| Crystal | Space group | Case | measured | Method | Volume [Å³/atom] |
|---|---|---|---|---|---|
| monoclinic Li2HgSnS2Te2 | C2 | - | - | PET-MAD-S 1.6 (machine-learned potential) | 28 |
| Pt2Ir3Al5 | P4/mmm | - | - | MACE-MPA-0 (machine-learned potential) | 14 |
| trigonal SrMgAg2In2 | P-3m1 | (0001)-plane biaxial strain: +1% | - | r2SCAN+SOC | 25 |
| monoclinic Sr2PdAg | P2_1/m | - | - | DFT (r2SCAN) | 29 |
| trigonal Bi3GaSe6 | P3m1 | - | - | r2SCAN+rVV10 | 28 |
| Ca3Sc3Si2TaO14 | P321 | - | - | hybrid DFT (HSE06) | 13 |
| orthorhombic Fr2AgAs | Cmcm | - | - | r2SCAN+rVV10 | 38 |
| orthorhombic Ba6Au2P | Pnnm | - | - | DFT (r2SCAN) | 49 |
| tetragonal HfZnGa2 | P4/mmm | - | - | hybrid DFT (HSE06) | 16 |
| hexagonal Zn3HfS5 | P-6m2 | - | - | r2SCAN+rVV10 | 21 |
| tetragonal PbCaF4 | I4_1/amd | - | - | DFT (PBEsol) | 15 |
| rhombohedral MgSnBr6 | R-3 | - | - | DFT (r2SCAN) | 29 |
| tetragonal TaNi | P4/nmm | - | - | r2SCAN+rVV10 | 14 |
| K2NaAlBi2 | Ibam | - | - | r2SCAN+rVV10 | 34 |
| TiMo2 | Cmmm | - | - | hybrid DFT (HSE06) | 15 |
| Na2YScTe4 | P2/m | - | - | PBEsol+D3(BJ)-ATM | 28 |
| tetragonal SrZn2GaSi | I4mm | uniaxial strain ∥ [100]: +1.6% | - | DFT (PBEsol) | 19 |
| SrCaPd2Ga | C2 | 1 + 1 superlattice | - | DFT (r2SCAN) | 23 |
| pyrite-type SiAs2 | Pa-3 | - | volume = 18.21 Å³/atom (diffraction) | rVV10 | 20 |
| orthorhombic LaMn2PN | Cmcm | - | - | DFT (r2SCAN) | 16 |
| SnGeO4 | Cmmm | - | - | rigid-ion Morse (force field) | 11 |
| tetragonal Sn3S2Se | P4/mmm | - | - | DFT (PBEsol) | 25 |
| V2H | C2/m | - | - | hybrid DFT (HSE06) | 9 |
| monoclinic Ta2Nb2Pt | Cm | - | - | hybrid DFT (HSE06) | 17 |